{"formula": "zincblende boron monophosphide", "case": "at 10 GPa", "xc": "GW (G0W0 from PBE)", "theoretical smallest direct gap [eV]": 4.410, "experiment": "BP (F-43m): smallest direct gap = 4.25 eV (film, photo- and electroreflectance)"}
{"formula": "CaSnO3 (calcium metastannate)", "sg": "R3c", "xc": "DFT (r2SCAN)", "remark": "without LO-TO splitting", "highest zone-center phonon [cm⁻¹]": 736}
{"formula": "Zn3Se2Br2", "sg": "P-4m2", "xc": "hybrid DFT (HSE06)", "theoretical least direct gap [eV]": 3.15}
{"formula": "RbNa2BaH5", "sg": "P4/mmm", "xc": "DFT (r2SCAN)", "volume [Å³ per atom]": 19}
{"formula": "YPt2Si", "sg": "Pnma", "xc": "DFT (PBE)", "formation energy [eV per atom]": -1.2}
{"formula": "K4SrSe2F2", "sg": "P4/mmm", "case": "-1.2% uniaxial strain along [001]", "xc": "PBE+D3(BJ)", "mean transverse strain [%]": 0.007}
{"formula": "Y2SiBr2", "sg": "P-3m1", "xc": "r²SCAN+rVV10", "volume [Å³ per atom]": 29}
{"formula": "CaCuN", "sg": "P63/mmc", "xc": "PET-MAD-S 1.6 (machine-learned potential)", "remark": "without LO-TO splitting", "highest zone-center phonon [cm⁻¹]": 288}
{"formula": "cubic lanthanum dihydride", "xc": "DFT (PBEsol)", "lowest optical phonon at the zone centre (negative if imaginary) [cm⁻¹]": 837.8, "electron-phonon coupling constant λ": 0.197, "electrons' mean free path at 300 K [nm]": 10.53}
{"formula": "SrV4O10", "sg": "P-1", "xc": "PBE+U", "magnetic moment [μB per atom]": 0.1}
{"formula": "antifluorite Rb2S", "sg": "Fm-3m", "xc": "DFT (PBE)", "bulk modulus [GPa]": 16}
{"formula": "ordered In0.5Al0.5N", "sg": "R3m", "xc": "DFT (PBE)", "electron effective mass [electron masses]": 0.13}
{"formula": "2H-elemental silicon", "case": "+1.5% shear strain between [1-100] and [11-20]", "xc": "DFT (PBEsol)", "mean distance to the nearest neighbour [Å]": 2.342, "shortest distance from Si to its first shell of neighbours [Å]": 2.342, "longest distance from Si to its first shell of neighbours [Å]": 2.365}
{"formula": "Tl2GeF6 (thallium hexafluorogermanate)", "sg": "Fm-3m", "xc": "DFT (r2SCAN)", "magnetic moment [μB per atom]": 0.0}
{"formula": "Fe2AlF9", "sg": "P-3m1", "xc": "PBE+U", "largest spin moment on one atom [μB]": 4.440}
{"formula": "Mg2HfTiN4", "sg": "R-3m", "case": "temperature: 300", "xc": "Boltzmann equation in PET-MAD, on a structure that the potential relaxed and DFT didn't", "share of the lattice thermal conductivity that is tunnelling between modes at 300 K by the Boltzmann equation in a learned potential [%]": 13, "share of the heat-carrying phonons' scattering that is by four-phonon collisions at 300 K by the Boltzmann equation in a learned potential [%]": 15, "free path beyond which half of the heat is carried at 300 K by the Boltzmann equation in a learned potential [nm]": 8.0}
{"formula": "AgCuCr2O4", "sg": "C2/m", "xc": "DFT (r2SCAN)", "remark": "doubtful", "hole mass (harmonic mean over directions) [m_e]": 2.798}
{"formula": "La17Sc15O48", "sg": "P-1", "xc": "DFT (r2SCAN)", "electronic permittivity": 4.62, "lowest optical vibration at Γ [cm⁻¹]": 47, "highest vibration at Γ, with the longitudinal shift [cm⁻¹]": 666, "mean frequency of the polar vibrations [cm⁻¹]": 132}
{"formula": "RuIr", "sg": "P-6m2", "case": "on the lattice of LiIr", "xc": "WC", "remark": "doubtful", "mean Fermi velocity [10⁵ m/s]": 5.883}
{"formula": "LiVH3", "sg": "R-3c", "xc": "DFT (r2SCAN)", "energy above competing phases [meV/atom]": 23}
{"formula": "LiTlAs2O6", "sg": "P-3", "xc": "r²SCAN+rVV10", "density [g/cm³]": 6.07, "energy above competing phases [meV/atom]": 3, "cohesive energy [eV/atom]": 4.25}
{"formula": "CuTe2I", "sg": "P1", "xc": "HSE06+D3", "theoretical band gap [eV]": 1.4, "experiment": "CuTe2I (P21/c): optical gap = 1.2 eV (single crystal, 298 K, spectral reflectance)"}
{"formula": "RhOCl", "sg": "Pmmn", "xc": "r²SCAN+rVV10", "formation energy [eV per atom]": -0.9}
{"formula": "HfSiC2", "sg": "R3m", "case": "+1.2% biaxial strain in the (0001) plane", "xc": "DFT (PBE)", "remark": "doubtful", "hole mass (harmonic mean over directions) [m_e]": 1.411}
{"formula": "ordered Mg0.25Zn0.75Se", "sg": "P-43m", "xc": "rev-vdW-DF2", "hole mass (harmonic mean over directions) [m_e]": 0.254, "energy of mixing from ZnSe and MgSe in the F-43m structure [meV/atom]": 13.33}
{"formula": "B1 hafnium(III) nitride", "case": "+2% uniaxial strain along [001]", "xc": "DFT (r2SCAN)", "theoretical band gap [eV]": 0.0, "experiment": "unstrained HfN (Fm-3m): band gap = 0 eV (a metal, no gap)"}
{"formula": "BaHgO2", "sg": "P63/mmc", "xc": "hybrid DFT (HSE06)", "static dielectric constant": 8}
{"formula": "FeCo2Be", "sg": "P4/mmm", "xc": "DFT (r2SCAN)", "density [g/cm³]": 7.54, "energy above competing phases [meV/atom]": 33, "cohesive energy [eV/atom]": 4.65, "states at Fermi level [per eV per atom]": 0.32}
{"formula": "RbAgF4", "sg": "I4/mcm", "xc": "PBE0", "theoretical band gap [eV]": 5.0}
{"formula": "polar orthorhombic zirconium(IV) oxide", "xc": "DFT (r2SCAN)", "energy given off in reacting with ice [eV per molecule]": 0.00}
{"formula": "Sr2PdTiO6", "sg": "P-62c", "xc": "DFT (r2SCAN)", "density [g/cm³]": 5.72, "energy above competing phases [meV/atom]": -1, "cohesive energy [eV/atom]": 5.48}
{"formula": "Sb4O5", "sg": "Imm2", "xc": "DFT (r2SCAN)", "formation energy [eV per atom]": -1.3}